[r²SCAN+rVV10] Hg2UF6 (P-31m): U-projected spin moment magnitude from a calculation with spin-orbit coupling = 0.80 μB, total spin magnetic moment with spin-orbit coupling = 0.94 μB per formula unit
[r²SCAN with the coupling to phonons] cubic AlTcHf2 (Fm-3m): r2SCAN Sommerfeld coefficient = 4.85 mJ/(mol K²)
[r²SCAN+rVV10] hexagonal HgK6S4 (P6_3mc): formation energy relative to the convex hull = 0.0 meV atom⁻¹, cohesive energy per atom = 2.87 eV per atom, theoretical density = 2.87 g/cc, ΔEf with SOC = -1.182 eV per atom
[r²SCAN with HSE06 band edges] cubic GaLiK2F6 (Fm-3m), Ba_K defect, under the most favorable growth conditions for the defect: formation energy at the VBM for charge state +1 = -5.48 eV, formation energy at the VBM for charge state -1 = 9.75 eV
[PBEsol] tetragonal Al2NaKSi2 (P4mm): volume per atom = 22.9 Å^3/atom
[HSE06 fit to orders] Cs2LiCu3F12 (R-3m), transition: Néel: Curie-Weiss temperature from HSE06 energy mapping = -327 K
[PBE0] alpha-Al2O3 (R-3c), N_O–Ca_Al complex (remark: Ca_Al–N_O(+5) may not be converged; Ca_Al–N_O(+4) can rearrange into a lower defect; Ca_Al–N_O(+4) may not be converged; the host may rearrange around Ca_Al–N_O(+4)): E(4+/5+) - E_VBM = 0.46 eV
[PET-MAD-S 1.6 (machine-learned potential)] hexagonal Al4Ag5 (P6_3/mcm): ΔE (vs. P-1 phase) = 64.45 meV atom⁻¹
[vdW-DF3-opt2] trigonal HfPbN2 (P-3m1): vacuum level offset ΔE_vac between the two sides of an isolated layer = 0.00 eV
[r²SCAN, on the structure from HSE06] orthorhombic Dy2TeS2 (Immm): high-frequency dielectric constant calculated with r2SCAN = 6.17
[r2SCAN] tetragonal NaSbO3 (I4_1): shear modulus = 23 GPa, tensile modulus = 59 GPa
[PET-OMAD-S (machine-learned potential)] rhombohedral SnGeSSe (R3m): bulk modulus = 46 GPa
[SevenNet-l3i5 (machine-learned potential)] rhombohedral AuAgC2O6 (R32), 2/2 superlattice: volume per atom = 12.5 Å^3/atom
[r2SCAN] tetragonal Ni2PrP2(103) surface (I4/mmm), outermost layer Ni, subsurface P: half the trace of the surface stress tensor (tensile positive) = 1.2 N/m
[r2SCAN] AgRuO3 (R-3), (10-14) surface, ending in O over O and RuO: site-projected magnetic moment of the outermost Ru atoms = 0.35 μB
[HISS+SOC] monoclinic ScLaO3(001) surface (P2_1/m), 6.4 Å thick: E_vac − E_CBM = 1.43 eV
[r²SCAN+rVV10] Pm-3m NbRh3(100) grown on F-43m CdS(100) (remark: this method failed a lab check: work of separation): ideal work of separation = 2.68 J/m^2
[r²SCAN+rVV10 shifted to the HSE06 gap] C10H16Cl2Si2 (P21/c): refractive index n (λ → ∞) = 1.68, high-frequency dielectric constant = 2.82, n at 589 nm = 1.71, static electronic birefringence = 0.040, birefringence Δn at 589 nm = 0.043, Abbe number Vd = 32
[r2SCAN] orthorhombic Ru3ZrY2 (Cmmm): real dielectric function ε1(633 nm) = -0.23, dielectric loss factor ε″ at 633 nm wavelength = 16
[r²SCAN + SOC] orthorhombic SnTe (Pnma) (remark: The undoped crystal's own electrons and holes change the coefficient by 10 μV/K or more up to 10¹⁸ per cm³ at 300 K, up to 10¹⁹ at 600 K and up to 10²⁰ at 900 K, and the second set's often at heavier doping and lower temperature too. Those values, of which some even have their sign reversed, hang on the gap, and on giving electrons and holes the same relaxation time. r2SCAN usually makes a gap too narrow. HSE06 gives these bands a gap of 0.37 eV): thermopower S (undoped, T = 600 K) = -82 μV K⁻¹, thermopower S (undoped, T = 900 K) = -84 μV K⁻¹
[r²SCAN + SOC] monoclinic SnCaBa2S4 (P2/m): undoped electrical conductivity over relaxation time along the best-conducting direction at 900 K = 0.00035 ×10¹⁸ per Ω m s, second-largest eigenvalue of the σ/τ tensor at zero doping and 900 K = 0.00035 ×10¹⁸ per Ω m s, undoped σ/τ along the least conducting axis at 900 K = 0.00028 ×10¹⁸ per Ω m s
[r2SCAN] monoclinic Al3V4Ti2C3 (C2/c): bulk resistivity times mean free path along the axis where the product is largest = 39.8 ×10⁻¹⁶ Ω m²
[r2SCAN] CdTiTeO6 (P312) (remark: doubtful): directionally averaged hole effective mass (harmonic mean) = 2.075 m_0
[r²SCAN+U] YNiBO4 (Pnma): volume per atom = 10.6 Å^3/atom
[r²SCAN+U] Rb3Fe(PO4)2 (C2/m): magnetic moment = 0.00 μB per atom
[HSE06+D3] triclinic C7H9NO2S (P1): a-axis length = 5.116 Å, unit-cell edge length b = 8.152 Å, unit-cell edge length c = 9.714 Å, theoretical density = 1.473 g/cc, nearest-neighbor distance averaged over all atoms = 1.157 Å, shortest N–neighbor distance in the first coordination shell = 1.016 Å; vs measured: a = 5.156, b = 8.325, c = 9.858 Å (single crystal, 295 K, single-crystal X-ray diffraction, on the paper's own axes)
[r²SCAN+U and HSE06] monoclinic CoNa2GeO4 (Pc) (remark: signs depend on the cell's orientation): piezoelectric coefficient d11 = 18.0 pC/N, piezoelectric coefficient d12 = 0.9 pC/N, piezoelectric coefficient d13 = -14.6 pC/N, piezoelectric coefficient d15 = -2.4 pC/N, piezoelectric coefficient d24 = 2.6 pC/N, piezoelectric coefficient d26 = -15.5 pC/N
[r²SCAN+rVV10] Co(C4H6N8)(N3)2 (P-1), (001) surface, ending in N over N, N and Co, from the bulk band edges: surface ionization potential = 6.13 eV
[r2SCAN] tetragonal ZnNi3 (I4/mmm): principal component of the electric field gradient at the zinc site = -0.36 ×10²¹ V/m², asymmetry parameter η of the Zn EFG tensor = 0.00, unsigned quadrupole coupling constant (QCC) of Zn = 1.05 MHz, position of the highest-frequency peak in the zinc NQR spectrum = 0.315 MHz
[r²SCAN+rVV10] Fm-3m KCl(100) grown on F-43m LuNiSb(100): ideal work of separation = 0.709 J/m^2, smallest cross-interface atomic separation = 2.63 Å, interface dipole = -2.56 eV
[PET-OMat-S (machine-learned potential)] orthorhombic In2CoY (Cmcm): polycrystalline shear modulus in the Voigt-Reuss-Hill approximation = 26.91 GPa, modulus of elasticity (Hill average) = 72.40 GPa, highest Γ-point phonon frequency of the simulation cell = 194.3 cm⁻¹, isotropic Poisson ratio (VRH) = 0.345, polycrystalline P-wave velocity = 3.899 km/s, speed of sound (shear waves, polycrystal) = 1.896 km/s
[r2SCAN] YScPt2 (Amm2): density of states at the Fermi level with spin-orbit coupling = 0.69 per eV per atom, E_coh (SOC) = 5.85 eV per atom